Calculated properties

- rubidium barium oxide Rb5Ba2O [I-4m2]: r2SCAN+rVV10 mean atomic volume 69.5 Å^3/atom
- Al2PN [R3m]: PET-OMAD-S (machine-learned potential) mean atomic volume 14.9 Å^3/atom
- ordered Rb0.5K0.5Te [P63/mmc]: r2SCAN+rVV10 mean atomic volume 43.7 Å^3/atom
- OsSbSe [P21/c]: r2SCAN mean atomic volume 20.2 Å^3/atom
- rock-salt tantalum monocarbide [Fm-3m], pressure: 4 GPa: r2SCAN mean atomic volume 11.0 Å^3/atom; vs observed: TaC (Fm-3m) at ambient pressure: volume 11.04 Å³/atom (diffraction)
- BaSr3Sb2O [I4mm]: r2SCAN mean atomic volume 32.1 Å^3/atom
- Ta (tantalum metal) [Im-3m], (001) in-plane biaxial strain of -0.5%: CHGNet 0.3.0 (machine-learned potential) mean atomic volume 18.3 Å^3/atom; vs observed: unstrained Ta (Im-3m): volume 18.06 Å³/atom (diffraction)
- chromium iron boride Cr2Fe3B4 [Immm]: r2SCAN mean atomic volume 8.9 Å^3/atom
- rubidium platinum selenide Rb2Pt3Se4 [Fmmm]: r2SCAN mean atomic volume 27.9 Å^3/atom
- double perovskite barium nickel tungstate: r2SCAN+rVV10 mean atomic volume 13.0 Å^3/atom; vs observed: volume 13.11 Å³/atom (diffraction)
- sodium beryllium arsenide NaBeAs [I41md], non-spin-polarized: r2SCAN mean atomic volume 17.8 Å^3/atom; vs observed: NaBeAs (P63/mmc): volume 18.85 Å³/atom (diffraction)
- KF [Fm-3m], at 5 GPa: PBE mean atomic volume 17.6 Å^3/atom; vs observed: KF (Fm-3m) at ambient pressure: volume 19.11 Å³/atom (diffraction)
- ordered Ge1.5Si0.5SF3 [P31m]: r2SCAN mean atomic volume 16.6 Å^3/atom
- otavite (cadmium carbonate), +1.5% axial strain in the [0001] direction: PET-OMAD-S (machine-learned potential) mean atomic volume 11.5 Å^3/atom; vs observed: unstrained CdCO3 (R-3c): volume 11.39 Å³/atom (diffraction)
- SrGe2Br6 [P212121]: r2SCAN+rVV10 mean atomic volume 34.2 Å^3/atom
- ordered Ge0.5Si0.5C [P-6m2], -2% axial strain in the [1-100] direction: PBE+D3(BJ) mean atomic volume 14.2 Å^3/atom